Calculated properties

* Sb(0001) on LaScO3(100) (orthorhombic perovskite structure): r²SCAN+rVV10 (remark: this method failed a lab check: a work of adhesion's change between two substrates) W_sep 0.41 J m-2, adhesion energy Wad (capped at twice the metal's surface energy) 0.41 J m-2
* monoclinic Ba2Pr2Co4O11 [P2/m, No. 10]: r²SCAN+U elastic stiffness C11 240 GPa, elastic stiffness C12 84.4 GPa, elastic stiffness C13 81.8 GPa, elastic stiffness C22 254 GPa, elastic stiffness C23 117 GPa, elastic stiffness C33 228 GPa
* Zr2TaNbO8F2 [P2]: PET-OMAD-S (machine-learned potential) lowest zone-center optical phonon frequency (negative if imaginary) 90.57 cm-1
* rhombohedral Tl6WO12 [R-3, No. 148]: r²SCAN DOS effective mass md* of the conduction band 0.17 m_e, effective density of states in the conduction band at 300 K 1.7e+18 cm⁻³, gap to the next-higher conduction band 2.72 eV, hole mass 6.3 m_e, density of states effective mass of holes 12 m_e, effective valence band density of states (300 K) 1e+21 cm⁻³
* tetragonal Ti2AgAl8 [P4/mmm, No. 123]: PBEsol lowest zone-center optical phonon frequency (negative if imaginary) 89.91 cm-1, ρab (phonon-limited, 300 K) 28.81 uOhm cm, phonon resistivity ρph parallel to c at T = 300 K 34.84 uOhm cm, EPC constant λ 0.357, electron mean free path at 300 K 7.211 nm
* cubic YCu4In [F-43m, No. 216], electrons as charge carriers: HSE06 + spin-orbit coupling Seebeck coefficient at 600 K and a carrier concentration of 1e+18 cm⁻³ 11 μV/K, Seebeck coefficient at 600 K and a carrier concentration of 1e+19 cm⁻³ 2 μV/K, Seebeck coefficient at 600 K and a carrier concentration of 1e+20 cm⁻³ -55 μV/K
* orthorhombic KCuZrTeSe2 [Cmcm, No. 63]: r²SCAN+rVV10 energy above the convex hull 17 meV atom⁻¹, cohesion energy 4.34 eV atom⁻¹, calculated density 5.05 g/cc, formation energy per atom including spin-orbit coupling -1.177 eV atom⁻¹
* NaMgRuCl6 [P-31c]: r²SCAN ⟨q_Bader⟩(Na) 0.89 e, ⟨q_Bader⟩(Mg) 1.74 e, ⟨q_Bader⟩(Ru) 1.24 e, ⟨q_Bader⟩(Cl) -0.64 e
* tetragonal Ti2AuZn2 [P4/mbm, No. 127]: r²SCAN shear modulus μ 69.7 GPa, modulus of elasticity 176 GPa, Poisson coefficient 0.27, calculated density 8.93 g/cc, bulk modulus of elasticity 123 GPa, A^U 1.6
* orthorhombic CsZnAlAs2 [Cmme, No. 67]: r²SCAN+rVV10 energy above the convex hull 70 meV atom⁻¹, cohesion energy 3.04 eV atom⁻¹, calculated density 4.43 g/cc
* rhombohedral PdNiF6 [R-3, No. 148], +2.25% shear strain between [0001] and [11-20]: HSE06 magnetic moment 0.2 μ_B/atom [experimental value: unstrained PdNiF6 (LiSbF6 type, R-3): saturation moment per atom = 0.177 μB (4.2 K, magnetization vs 1/H)]
* hexagonal La3CoInS7(10-10) surface [P63, No. 173], S termination above S and La: r²SCAN occupied surface-state energy relative to the VBM 0.17 eV, half the trace of the surface stress tensor (tensile positive) 1.4 N/m
* monoclinic ordered Ta0.5Nb0.5 [P21/m, No. 11]: PET-OMat-S (machine-learned potential) lowest zone-center optical phonon frequency (negative if imaginary) 83.86 cm-1
* CdI2-type cobalt(II) bromide: r²SCAN0, Reuss's bound, as under hydrostatic pressure bulk modulus K 10 GPa [experimental value: bulk modulus = 24.9 GPa]
* orthorhombic magnesium selenate [Pnma, No. 62], substitutional nitrogen impurity at the oxygen site, site 4c at 0.12 0.25 0.79: r²SCAN with HSE06 band edges (remark: further charges may be stable) number of singly occupied orbitals in the +3 charge state 0.00, number of singly occupied orbitals in the +2 charge state 1, number of singly occupied orbitals in the +1 charge state 0.00, number of singly occupied orbitals in the 0 charge state 1, number of singly occupied orbitals in the -1 charge state 0.00
* hexagonal Ca3Mg6Ge2Si3(10-13) surface [P63/m, No. 176]: r²SCAN (remark: perhaps lowered by a distortion) specific surface energy 1.0 J m-2
* Cu2PbGeCl6 [R-3]: HSE06 (remark: doubtful: the cell's symmetry or starting geometry may have kept it from a lower structure; without LO-TO splitting) top zone-centre optical mode 243 cm-1
* hexagonal ordered Ge0.75Si0.25 [P-6m2, No. 187]: PBEsol formation energy from the elements 0.0 eV atom⁻¹
* AgBS2 [I-42d]: PBEsol electron effective mass m* 0.37 m_e
* rhombohedral K2Ni7O14 [R-3, No. 148]: r²SCAN+U+rVV10 shear modulus μ 35 GPa, modulus of elasticity 90 GPa
* wurtzite ZnS [P63mc]: CHGNet 0.3.0 (machine-learned potential) mean atomic volume 20 Å3/atom [experimental value: volume = 19.81 Å³/atom (diffraction)]
* VAu2 [Immm], at 600 K: r²SCAN (remark: metallic, and in good metals electrons carry most of the heat; by PBEsol, their part is 18 W/(m K) at 300 K; the lattice part leaves out scattering by electrons, so may be too high) a-axis lattice thermal conductivity 2.7 W/mK, κL along b 3.2 W/mK, κL along c 3.3 W/mK
* amorphous W80Ni20: r²SCAN (remark: a learned potential made the glass; some cells are partly ordered) vibrational specific heat (harmonic, T = 100 K) 0.108 J g⁻¹ K⁻¹, vibrational specific heat (harmonic, T = 150 K) 0.131 J g⁻¹ K⁻¹, vibrational specific heat (harmonic, T = 200 K) 0.141 J g⁻¹ K⁻¹, vibrational specific heat (harmonic, T = 250 K) 0.146 J g⁻¹ K⁻¹, vibrational specific heat (harmonic, T = 300 K) 0.150 J g⁻¹ K⁻¹, vibrational specific heat (harmonic, T = 400 K) 0.153 J g⁻¹ K⁻¹
* cubic Ba2SmReO6 [Fm-3m, No. 225]: HSE06 (remark: 4f moments left out) highest Re on-site moment magnitude within atom-centered spheres 0.91 μ_B
* IrPtGe2 [P21/m]: r²SCAN unscreened free-carrier plasma energy ħω_p 3.93 eV, minimum principal-axis bare plasma energy ħω_p,min 2.77 eV, position of the lowest plasmon resonance 20.42 eV, absorptance averaged over the solar spectrum in the opaque limit 52 %, visible light transmittance of a 10 nm film 26 %, spectral extent of optical hyperbolicity 0.03 eV
* Sm4(HO2)(SeO4)4(OH)3 [P1]: r²SCAN+rVV10 (remark: 4f moments left out) magnetic moment 0.0 μ_B/atom
* orthorhombic AgTaO(SeO3)2 [Cmcm, No. 63]: r²SCAN+rVV10 energy above the convex hull 0.0 meV atom⁻¹, cohesion energy 4.85 eV atom⁻¹, calculated density 6.15 g/cc, formation energy per atom including spin-orbit coupling -1.492 eV atom⁻¹
* monoclinic Rb2InPuCl6 [P21/c, No. 14]: r²SCAN+rVV10 dNN(Pu–Cl) 2.70 angstrom, dNN(In–Cl) 3.07 angstrom, dNN(Rb–Cl) 3.23 angstrom
* LaGd3O4Br4 [Amm2]: r²SCAN+rVV10 principal component of the electric field gradient at the lanthanum site 7.01 ×10²¹ V/m², electric field gradient asymmetry η at the lanthanum nucleus 0.19, size of the La NMR quadrupolar coupling CQ 34.9 MHz, highest zero-field quadrupole resonance frequency of the La nuclei 7.46 MHz
* ZnGePAs [I212121]: HSE06 calculated smallest valence-to-conduction band gap at the same k-point 1.712 eV
* monoclinic Cr3MnO8 [Cm, No. 8]: HSE06 mean atomic volume 11 Å3/atom
* tetragonal AgGaSnTe4 [I-4, No. 82]: r²SCAN + spin-orbit coupling (remark: The undoped crystal's own electrons and holes change the coefficient by 10 μV/K or more up to 10¹⁹ per cm³ at 900 K, and the second set's often at heavier doping and lower temperature too. Those values hang on the gap, and on giving electrons and holes the same relaxation time. r2SCAN usually makes a gap too narrow. HSE06 gives these bands a gap of 0.96 eV) thermoelectric power of the undoped crystal at 300 K 178 μV/K, thermoelectric power of the undoped crystal at 600 K -1 μV/K, thermoelectric power of the undoped crystal at 900 K -10 μV/K